DFT results

Formula & Space group & Case & experiment & Theory & Remark & Result \\
\hline
La2(SeO3)3 & Pnma & C on O's site, site 8d at 0.06 0.66 0.76 & - & r2SCAN with HSE06 band edges & further charges may be stable & zero phonon line (electron capture at charge +1) 2.85 eV; relaxation energy (electron capture at charge +1) 0.98 eV; mean phonon energy (electron capture at charge +1) 68 meV; classical barrier to nonradiative capture (electron capture at charge +1) 0.90 eV; emission peak if radiative (electron capture at charge +1) 1.87 eV; emission width at 300 K (electron capture at charge +1) 0.65 eV \\
Ir2VO6 & P42/mnm, No. 136 & - & - & DFT (r2SCAN) & - & largest atomic moment 0.94 μB; magnetisation 0.00 T; lead of parallel spins over the best other order -6 meV per magnetic atom \\
FrRb2Ag3As2 & R-3m & on the lattice of FrRb2Ag3P2 & - & DFT (PBEsol) & - & lowest optical phonon at the zone centre (negative if imaginary) 46.63 cm⁻¹ \\
SrV2O5 & P212121, No. 19 & - & - & r2SCAN+U & not an altermagnet & spin polarisation of a current along its best direction 0.00 %; largest altermagnetic splitting 0.00 eV; mean altermagnetic splitting 0.000 eV \\
ordered Ba0.5Ca0.5Au2Si2 & Cmmm, No. 65 & - & - & rMS-RPBEl & - & density of states within about 0.2 eV of the Fermi level 0.348 states/eV per atom \\
Sc3AsO7 & C2221 & - & - & DFT (r2SCAN) & - & mean longitudinal polar phonon 76 meV \\
AgInF5 & Immm, No. 71 & - & - & DFT (r2SCAN) & - & net magnetic moment 0.0 μB per atom \\
Tl2CdTiS4 & I-42m, No. 121 & - & - & DFT (r2SCAN) & - & density 5.749 g/cm³; mean distance to the nearest neighbour 2.555 Å; lattice constant a 7.917 Å; lattice constant c 6.425 Å; mean distance from the Ti site to its 4 nearest neighbours 2.286 Å \\
VI2 & R-3m & - & VI2 (CdI2 type, P-3m1): density = 5 g/cm³ (293 K, pyknometry); VI2 (P-3m1): formation enthalpy = -0.869 eV/atom (298 K) & r2SCAN+U+rVV10 & - & energy above hull 0.0 meV/atom; density 5.17 g/cm³; formation energy with spin-orbit coupling -0.755 eV/atom \\
MgCd2Sn2S5 & R-3m, No. 166 & - & - & PBE0-1/3 & - & theoretical band gap 1.8 eV \\
Gd4Ru6O19 & I23 & - & - & DFT (r2SCAN) & - & net magnetic moment 1.2 μB per atom \\
P21/m Ta2Se3(10-1) on R3m GeTe(11-20) & - & - & - & r2SCAN+rVV10 & - & shortest distance across 3.03 Å; interface dipole 0.04 eV \\
BaAuZn2Ga & Imm2 & - & - & DFT (r2SCAN) & - & field gradient Vzz (Ba) -2.37 ×10²¹ V/m²; field gradient's asymmetry (Ba) 0.56; quadrupole coupling size (Ba) 13.5 MHz; highest NQR line (Ba) 7.12 MHz; field gradient Vzz (Ga) -2.54 ×10²¹ V/m²; field gradient's asymmetry (Ga) 0.04 \\
Sr2Ir4InGe3 & P-4m2, No. 115 & - & - & DFT (r2SCAN) & - & theoretical band gap 0.0 eV \\
CePt2 & Fd-3m, No. 227 & - & a = 7.723 Å (C15 Cu2Mg type) & B3LYP & - & lattice constant a 7.905 Å \\
CaNiSi2 & Cmcm, No. 63 & (100) surface plane, outermost layer CaNiSi2, subsurface CaNiSi2 & - & DFT (r2SCAN) & - & work function 3.6 eV \\
Hf4IrZn3 & Pmmm, No. 47 & - & - & PET-MAD-S 1.6 (machine-learned potential) & without LO-TO splitting & highest zone-center phonon frequency 198 cm⁻¹ \\
C8H7IO2Ru & P-1, No. 2 & - & a = 6.964, b = 7.474, c = 10.068 Å (single crystal, 150 K, single-crystal X-ray diffraction, on the paper's own axes) & r2SCAN+D3(BJ) & - & density 2.525 g/cm³; mean distance to the nearest neighbour 1.241 Å; lattice constant a 6.880 Å; lattice constant b 7.402 Å; lattice constant c 9.949 Å; mean distance from the I site to its first shell of neighbours 2.726 Å \\
KCu2AsBr6 & R-3, No. 148 & - & - & r2SCAN+rVV10 & - & field gradient Vzz (Br) 27.9 ×10²¹ V/m²; field gradient's asymmetry (Br) 0.76; quadrupole coupling size (Br) 208 MHz; highest NQR line (Br) 114 MHz \\
MgCuSi & Imm2, No. 44 & - & - & DFT (r2SCAN) & - & states at the Fermi level per eV per atom of its element (Cu 3d) 0.058; states at the Fermi level per eV per atom of its element (Si 3p) 0.27 \\
MgGe2As2Se2 & R-3m, No. 166 & - & - & r2SCAN+rVV10 & - & theoretical band gap 0.7 eV \\
K2UTiTe4 & P2/m, No. 10 & - & - & r2SCAN+rVV10 & - & electron density of states mass 1.1 m_e; effective density of conduction states at 300 K 2.8e+19 per cm³; distance to the next conduction band of its spin 0.46 eV; distance to the conduction bottom of the other spin 0.68 eV; hole mass 1.7 m_e; hole density of states mass 2.1 m_e \\
MgB4 (101) on top of rhombohedral GeTe (11-20) & - & - & - & r2SCAN+rVV10 with HSE06 band edges & - & conduction offset (film less substrate) 0.30 eV \\
Sr3Hg2 & P4/mbm, No. 127 & - & - & DFT (r2SCAN) & - & states at the Fermi level 0.80 per eV per atom \\
Na2LiRhH6 & Fm-3m, No. 225 & (110) surface plane, 10.2 Å slab & - & DFT (PBEsol) & - & surface electron affinity 2.7 eV \\
LiCaPb & P-6m2, No. 187 & - & volume = 25.73 Å³/atom (293 K, diffraction) & DFT (r2SCAN) & - & volume 26 Å³ per atom \\
Ta5WCr4 & P4/mmm & - & - & r2SCAN+rVV10 & - & density of states within about 0.2 eV of the Fermi level 0.979 states/eV per atom \\
HfTaCr & Imma, No. 74 & - & - & r2SCAN+SOC & - & orbital moments (spins along c, Cr) -0.081 μB \\
C6N4 & P21/c & - & - & r2SCAN+D3(BJ) & - & volume 15 Å³ per atom \\
BaZrGe2O7 & C2, No. 5 & - & - & DFT (r2SCAN) & signs depend on the cell's orientation & piezoelectric stress coefficient (e14) 0.03 C/m²; piezoelectric stress coefficient (e16) 0.48 C/m²; piezoelectric stress coefficient (e21) -0.19 C/m²; piezoelectric stress coefficient (e22) -0.37 C/m²; piezoelectric stress coefficient (e23) -0.37 C/m²; piezoelectric stress coefficient (e25) 0.00 C/m² \\
Zr4C2SbSe & P-6m2, No. 187 & - & - & PBEsol+SOC & - & electron phonon coupling lambda 0.37; three lowest branches share of lambda 40 %; superconducting temperature 0.16 K; superconducting temperature anisotropic 0.37 K; superconducting temperature by McMillan's formula 0.19 K; superconducting temperature by Allen and Dynes formula 0.19 K \\
BaCa2Al2O6 & P21/c & no spin & - & DFT (r2SCAN) & - & theoretical least direct gap 4.05 eV \\